Simulation summary

At the DFT-r2SCAN level, vysotskite (PdS) shows a volume per atom of 17.4 Å³/atom. In the lab, PdS (P42/m) shows a volume of 17.08 Å³/atom (diffraction).
At the r2SCAN+rVV10 level, La3Pd3Bi4 (I-43d) shows a ΔHf of -0.97 eV per atom.
At the DFT-PBEsol level, T2-MgAl₂C₂ (under 2 GPa) (remark: without LO-TO splitting) shows a top zone-centre optical mode of 661 cm-1.
At the a fit to the RPA's screening (on r2SCAN's bands) level, CsYTe₂ (R3̄m, rhombohedral) shows a range-separation parameter of 1.15 Å⁻¹.